First-principles data

VCoIr (space group P21/m, no. 11), double counting: fixed, bands: pbesol, kelvin: 600 by PBEsol+DMFT at 600 K with a fixed double counting, paramagnetic → paramagnet's gap by DMFT 0.0 eV, mass enhancement by DMFT 1.47, electronic heat capacity coefficient γ by DMFT, per formula unit 15.1 mJ/(mol K²), paramagnet's largest lasting local moment along one axis by DMFT 0.40 μB, largest instantaneous local moment along one axis by DMFT 1.88 μB
LiMgSc5V2N8 (space group R3m, no. 160) by r2SCAN+DMFT at 600 K with a fixed double counting, paramagnetic → paramagnet's gap by DMFT 0.0 eV, largest instantaneous local moment along one axis by DMFT 2.15 μB, paramagnet's largest lasting local moment along one axis by DMFT 1.42 μB
HfTi2Fe2Rh3Sn3 (space group Imm2, no. 44), double counting: fixed, bands: r2scan, kelvin: 600 by r2SCAN+DMFT at 600 K with a fixed double counting, paramagnetic → paramagnet's gap by DMFT 0.0 eV, paramagnet's largest lasting local moment along one axis by DMFT 0.89 μB, largest instantaneous local moment along one axis by DMFT 1.84 μB
TiNi (space group I4/mmm) by r2SCAN+DMFT at 600 K with a fixed double counting, paramagnetic → paramagnet's gap by DMFT 0.0 eV, largest instantaneous local moment along one axis by DMFT 1.69 μB, paramagnet's largest lasting local moment along one axis by DMFT 0.68 μB [measured: TiNi (austenite, Pm-3m): band gap = 0 eV (metallic, no gap)]
Fe3Ni4Al (space group I4/mmm) by PBEsol+DMFT at 600 K with a fixed double counting, paramagnetic → paramagnet's gap by DMFT 0.0 eV, largest instantaneous local moment along one axis by DMFT 2.64 μB, paramagnet's largest lasting local moment along one axis by DMFT 2.33 μB
HfTi2Cr3Ge3 (space group Amm2, no. 38), double counting: fixed, bands: pbesol, kelvin: 600 by PBEsol+DMFT at 600 K with a fixed double counting, paramagnetic → paramagnet's gap by DMFT 0.0 eV, mass enhancement by DMFT 3.06, electronic heat capacity coefficient γ by DMFT, per formula unit 139.5 mJ/(mol K²), lasting local moment by DMFT 1.85 μB, instantaneous local moment by DMFT 2.7 μB
MnFe8 (space group I4/mmm, no. 139) by r2SCAN+DMFT at 600 K with a fixed double counting, paramagnetic → paramagnet's gap by DMFT 0.0 eV, largest instantaneous local moment along one axis by DMFT 2.96 μB, paramagnet's largest lasting local moment along one axis by DMFT 2.38 μB
YCr2Si2 (space group I4/mmm, no. 139), double counting: fixed, bands: r2scan, kelvin: 600 by r2SCAN+DMFT at 600 K with a fixed double counting, paramagnetic → paramagnet's gap by DMFT 0.0 eV, lasting local moment by DMFT 1.38 μB, instantaneous local moment by DMFT 2.42 μB
LiNi2Rh (space group Cmmm) by PBEsol+DMFT at 600 K with a fixed double counting, paramagnetic → paramagnet's gap by DMFT 0.0 eV, mass enhancement by DMFT 1.66, electronic heat capacity coefficient γ by DMFT, per formula unit 17.9 mJ/(mol K²), largest instantaneous local moment along one axis by DMFT 1.21 μB, paramagnet's largest lasting local moment along one axis by DMFT 0.21 μB
FeNi2Ge2 (space group Cm, no. 8), double counting: fixed, bands: r2scan, kelvin: 600 by r2SCAN+DMFT at 600 K with a fixed double counting, paramagnetic → paramagnet's gap by DMFT 0.0 eV, paramagnet's largest lasting local moment along one axis by DMFT 1.16 μB, largest instantaneous local moment along one axis by DMFT 2.05 μB
MnFeAl2 (space group P4/mmm, no. 123) by PBEsol+DMFT at 600 K with a fixed double counting, paramagnetic → paramagnet's gap by DMFT 0.0 eV, largest instantaneous local moment along one axis by DMFT 3.00 μB, paramagnet's largest lasting local moment along one axis by DMFT 2.63 μB
Ti2AlSi3 (space group Amm2) by r2SCAN+DMFT at 600 K with a fixed double counting, paramagnetic → paramagnet's gap by DMFT 0.0 eV, mass enhancement by DMFT 1.12, electronic heat capacity coefficient γ by DMFT, per formula unit 5.1 mJ/(mol K²), largest instantaneous local moment along one axis by DMFT 1.63 μB, paramagnet's largest lasting local moment along one axis by DMFT 0.08 μB
CoNi5Si3 (space group Pnma, no. 62) by r2SCAN+DMFT at 600 K with a fixed double counting, paramagnetic → paramagnet's gap by DMFT 0.0 eV, mass enhancement by DMFT 1.29, electronic heat capacity coefficient γ by DMFT, per formula unit 7.3 mJ/(mol K²), largest instantaneous local moment along one axis by DMFT 1.35 μB, paramagnet's largest lasting local moment along one axis by DMFT 0.15 μB
Ti2NbTl (space group P4/mmm, no. 123) by PBEsol+DMFT at 600 K with a fixed double counting, paramagnetic → paramagnet's gap by DMFT 0.0 eV, mass enhancement by DMFT 1.17, electronic heat capacity coefficient γ by DMFT, per formula unit 11.4 mJ/(mol K²), largest instantaneous local moment along one axis by DMFT 1.74 μB, paramagnet's largest lasting local moment along one axis by DMFT 0.12 μB
FeAl2Ge (space group P42/mnm, no. 136), double counting: fixed, kelvin: 600 by PBEsol+DMFT at 600 K with a fixed double counting, paramagnetic → paramagnet's gap by DMFT 0.0 eV, mass enhancement by DMFT 1.30, electronic heat capacity coefficient γ by DMFT, per formula unit 8.4 mJ/(mol K²), paramagnet's largest lasting local moment along one axis by DMFT 0.30 μB, largest instantaneous local moment along one axis by DMFT 1.63 μB
ScCoGa4 (space group Cmcm, no. 63) by PBEsol+DMFT at 600 K with a fixed double counting, paramagnetic → paramagnet's gap by DMFT 0.0 eV, mass enhancement by DMFT 1.14, electronic heat capacity coefficient γ by DMFT, per formula unit 6.2 mJ/(mol K²), largest instantaneous local moment along one axis by DMFT 1.35 μB, paramagnet's largest lasting local moment along one axis by DMFT 0.09 μB
PdTl2 (space group I4/mcm, no. 140) by r2SCAN+DMFT at 600 K with a fixed double counting, paramagnetic → paramagnet's gap by DMFT 0.0 eV, mass enhancement by DMFT 1.00, electronic heat capacity coefficient γ by DMFT, per formula unit 2.9 mJ/(mol K²), largest instantaneous local moment along one axis by DMFT 0.67 μB, paramagnet's largest lasting local moment along one axis by DMFT 0.00 μB [measured: band gap = 0 eV (C16, a metal, no gap)]
Y8CoPd7Sb8 (space group F-43m, no. 216), double counting: fixed, bands: pbesol, kelvin: 600 by PBEsol+DMFT at 600 K with a fixed double counting, paramagnetic → paramagnet's gap by DMFT 0.0 eV, mass enhancement by DMFT 1.28, electronic heat capacity coefficient γ by DMFT, per formula unit 20.8 mJ/(mol K²), paramagnet's largest lasting local moment along one axis by DMFT 0.50 μB, largest instantaneous local moment along one axis by DMFT 1.40 μB
ZrTiAs (space group I4/mmm) by PBEsol+DMFT at 600 K with a fixed double counting, paramagnetic → paramagnet's gap by DMFT 0.0 eV, mass enhancement by DMFT 1.22, electronic heat capacity coefficient γ by DMFT, per formula unit 4.4 mJ/(mol K²), instantaneous local moment by DMFT 1.648 μB, lasting local moment by DMFT 0.23 μB
BaFe4As4 (space group Pmm2, no. 25), double counting: fixed, bands: r2scan, kelvin: 600 by r2SCAN+DMFT at 600 K with a fixed double counting, paramagnetic → paramagnet's gap by DMFT 0.0 eV, paramagnet's largest lasting local moment along one axis by DMFT 1.46 μB, largest instantaneous local moment along one axis by DMFT 2.23 μB
LiMnC (space group P4/nmm, no. 129), double counting: fixed, bands: pbesol, kelvin: 600 by PBEsol+DMFT at 600 K with a fixed double counting, paramagnetic → paramagnet's gap by DMFT 0.0 eV, mass enhancement by DMFT 2.46, electronic heat capacity coefficient γ by DMFT, per formula unit 20.1 mJ/(mol K²), paramagnet's largest lasting local moment along one axis by DMFT 1.00 μB, largest instantaneous local moment along one axis by DMFT 2.14 μB
Ti3MoMn4 (space group Im-3m), double counting: fixed, bands: pbesol, kelvin: 600 by PBEsol+DMFT at 600 K with a fixed double counting, paramagnetic → paramagnet's gap by DMFT 0.0 eV, mass enhancement by DMFT 1.34, electronic heat capacity coefficient γ by DMFT, per formula unit 18.6 mJ/(mol K²), paramagnet's largest lasting local moment along one axis by DMFT 0.29 μB, largest instantaneous local moment along one axis by DMFT 1.92 μB
La3Ir3O11 (space group Pn-3, no. 201), double counting: following, kelvin: 600 by r2SCAN+DMFT at 600 K, paramagnetic → paramagnet's gap by DMFT 0.0 eV [measured: La3Ir3O11 (Pn-3): band gap = 0.04 eV (single crystal, thermal activation of resistivity)]
Sr3NiPd8 (space group R3m, no. 160), double counting: fixed, bands: r2scan, kelvin: 600 by r2SCAN+DMFT at 600 K with a fixed double counting, paramagnetic → paramagnet's gap by DMFT 0.0 eV, paramagnet's largest lasting local moment along one axis by DMFT 0.94 μB, largest instantaneous local moment along one axis by DMFT 1.03 μB
BaMoO3 (space group P63/mmc), double counting: fixed, bands: pbesol, kelvin: 600 by PBEsol+DMFT at 600 K with a fixed double counting, paramagnetic → paramagnet's gap by DMFT 0.0 eV, mass enhancement by DMFT 1.58, electronic heat capacity coefficient γ by DMFT, per formula unit 9.6 mJ/(mol K²), paramagnet's largest lasting local moment along one axis by DMFT 0.53 μB, largest instantaneous local moment along one axis by DMFT 1.75 μB
Pr4FeSn8 (space group Pmm2, no. 25) by PBEsol+DMFT at 600 K with a fixed double counting, paramagnetic (remark: 4f levels left out; 4f moments left out) → paramagnet's gap by DMFT 0.0 eV, mass enhancement by DMFT 2.39, electronic heat capacity coefficient γ by DMFT, per formula unit 67.1 mJ/(mol K²), instantaneous local moment by DMFT 2.275 μB, lasting local moment by DMFT 1.78 μB
CaMnGe (space group P4/nmm, no. 129) by PBEsol+DMFT at 600 K with a fixed double counting, paramagnetic → paramagnet's gap by DMFT 0.0 eV, largest instantaneous local moment along one axis by DMFT 3.67 μB, paramagnet's largest lasting local moment along one axis by DMFT 3.50 μB
Co4Ge5 (space group Pnma, no. 62) by r2SCAN+DMFT at 600 K with a fixed double counting, paramagnetic → paramagnet's gap by DMFT 0.0 eV, mass enhancement by DMFT 1.40, electronic heat capacity coefficient γ by DMFT, per formula unit 17.4 mJ/(mol K²), largest instantaneous local moment along one axis by DMFT 1.38 μB, paramagnet's largest lasting local moment along one axis by DMFT 0.23 μB
Mn6Si2B (space group P-62m, no. 189) by PBEsol+DMFT at 600 K with a fixed double counting, paramagnetic → paramagnet's gap by DMFT 0.0 eV, largest instantaneous local moment along one axis by DMFT 2.93 μB, paramagnet's largest lasting local moment along one axis by DMFT 2.50 μB
Ta8Mn7In5 (space group P4/mmm, no. 123), double counting: fixed, bands: pbesol, kelvin: 600 by PBEsol+DMFT at 600 K with a fixed double counting, paramagnetic → paramagnet's gap by DMFT 0.0 eV, mass enhancement by DMFT 1.11, electronic heat capacity coefficient γ by DMFT, per formula unit 22.8 mJ/(mol K²), lasting local moment by DMFT 0.11 μB, largest instantaneous local moment along one axis by DMFT 1.76 μB
Fe14GaGe (space group Cmmm) by r2SCAN+DMFT at 600 K with a fixed double counting, paramagnetic → paramagnet's gap by DMFT 0.0 eV, largest instantaneous local moment along one axis by DMFT 2.52 μB, paramagnet's largest lasting local moment along one axis by DMFT 2.16 μB
MgFeIr (space group P4mm, no. 99), double counting: fixed, bands: r2scan, kelvin: 600 by r2SCAN+DMFT at 600 K with a fixed double counting, paramagnetic → paramagnet's gap by DMFT 0.0 eV, paramagnet's largest lasting local moment along one axis by DMFT 2.28 μB, largest instantaneous local moment along one axis by DMFT 2.62 μB